Within PET-MAD, harmonic, on a structure that the potential relaxed and DFT didn't, Zn2O(CN2) (P-4m2) is found to have a MLIP ratio of the top to the bottom of the first phonon gap (1 if gapless) of 1.19, a vibrational zero-point energy calculated with a machine learning force field of 88.8 meV/atom and a MLIP vibrational entropy S_vib at 298 K of 117.0 J/(mol K).
Within DFT (r2SCAN), MoCoAs (Pnma) is found to have an E_above_hull of 94 meV/atom, an E_coh per atom of 4.53 eV per atom, a density of states at the Fermi energy of 0.27 per eV per atom, a γ_band of 1.92 mJ/(mol K²) and a density ρ of 9.58 g/cm³.
La2 Mg1 Y1 (No. 123) was studied in DFT (r2SCAN), where its E_above_hull equals 35 meV/atom, its E_coh per atom equals 3.46 eV per atom, its density of states at the Fermi energy equals 1.01 per eV per atom, its γ_band equals 9.52 mJ/(mol K²) and its density ρ equals 4.76 g/cm³.
Within PBEsol+DMFT, As1 Co1 Mg1 (No. 62) is found to have a coefficient of the T-linear term in the electronic heat capacity of 7.665 mJ/(mol K²).
Within r2SCAN+rVV10, RhTe6Br3 (R-3c) is found to have a phonon contribution to the entropy (T = 50 K) of 85 J/(mol K), a phonon contribution to the entropy (T = 100 K) of 196 J/(mol K), a phonon contribution to the entropy (T = 200 K) of 347 J/(mol K), a phonon contribution to the entropy (T = 298 K) of 443 J/(mol K), a phonon contribution to the entropy (T = 600 K) of 614 J/(mol K) and a phonon contribution to the entropy (T = 1000 K) of 741 J/(mol K).
Within r2SCAN+rVV10, C2H13B11KNO (C2/m) is found to have a heat capacity at constant volume (50 K) of 49 J/(mol K), a heat capacity at constant volume (100 K) of 84 J/(mol K), a heat capacity at constant volume (200 K) of 162 J/(mol K), a heat capacity at constant volume (298 K) of 267 J/(mol K), a heat capacity at constant volume (600 K) of 476 J/(mol K) and a heat capacity at constant volume (1000 K) of 589 J/(mol K).
Within r2SCAN+rVV10, Al2 Te5 (No. 12) is found to have a heat capacity at constant volume (50 K) of 79.1 J/(mol K), a heat capacity at constant volume (100 K) of 122.5 J/(mol K), a heat capacity at constant volume (200 K) of 154.7 J/(mol K), a heat capacity at constant volume (298 K) of 164.5 J/(mol K), a heat capacity at constant volume (600 K) of 172.2 J/(mol K) and a heat capacity at constant volume (1000 K) of 173.6 J/(mol K).
Within DFT (r2SCAN), Si5 Y6 (No. 72) is found to have an E_above_hull of 116 meV/atom, an E_coh per atom of 5.11 eV per atom, a density of states at the Fermi energy of 0.49 per eV per atom, a γ_band of 12.8 mJ/(mol K²) and a density ρ of 4.27 g/cm³.
In the lab, VB2 (P6/mmm) shows a Sommerfeld coefficient of 3.99 mJ/(mol K²) (from the heat capacity, on a strongly textured, nearly single-crystalline sample). hexagonal vanadium diboride (VB2) was studied in PBEsol+DMFT, where its coefficient of the T-linear term in the electronic heat capacity equals 3.552 mJ/(mol K²).
Hf2 O8 Si1 Ti1 (No. 119) was studied in PET-OMAD-S (machine-learned potential), where its directionally averaged linear coefficient of thermal expansion (CTE) at 300 K equals 3.373 10⁻⁶/K, its Grüneisen γ(300 K) equals 0.829, its Cp at 300 K equals 215.0 J/(mol K) and its S_298.15 equals 212.8 J/(mol K).
Within DFT (r2SCAN), Mg1 Sc1 Zn1 (No. 194) is found to have an E_above_hull of 7 meV/atom, an E_coh per atom of 2.67 eV per atom, a density of states at the Fermi energy of 0.57 per eV per atom, a γ_band of 4.02 mJ/(mol K²) and a density ρ of 3.87 g/cm³.
amorphous Hf66Zr34 oxide was studied in r2SCAN+rVV10 (remark: a learned potential made the glass), where its phonon contribution to the entropy at 300 K equals 2.39 k_B per atom and its phonon zero-point energy equals 67.6 meV/atom.
Within DFT (r2SCAN), Au1 Ga1 S2 (No. 9) is found to have a minimum optical phonon frequency ω_min at the Γ point (imaginary modes negative) of 59.37 cm-1, a directionally averaged linear coefficient of thermal expansion (CTE) at 300 K of 9.395 10⁻⁶/K, a Grüneisen γ(300 K) of 0.479, a Cp at 300 K of 90.68 J/(mol K) and a S_298.15 of 135.56 J/(mol K).
Ag6 Ga4 Mg1 (No. 187) was studied in DFT (r2SCAN), where its E_above_hull equals 40 meV/atom, its E_coh per atom equals 2.77 eV per atom, its density of states at the Fermi energy equals 0.30 per eV per atom, its γ_band equals 7.7 mJ/(mol K²) and its density ρ equals 8.15 g/cm³.
As measured, Ti5Si3 (P63/mcm) has a heat capacity of 187 J/(mol K) (298.15 K). pentatitanium trisilicide (Ti₅Si₃) (No. 193) was studied in a learned potential, harmonic, at constant volume, without any electrons' part, on a structure that the potential relaxed and DFT didn't, where its harmonic phonon heat capacity at 298 K calculated with a machine-learned potential equals 172.0 J/(mol K).
Ga1 Mn2 V1 (No. 225) was studied in PBEsol+DMFT, where its coefficient of the T-linear term in the electronic heat capacity equals 44.92 mJ/(mol K²).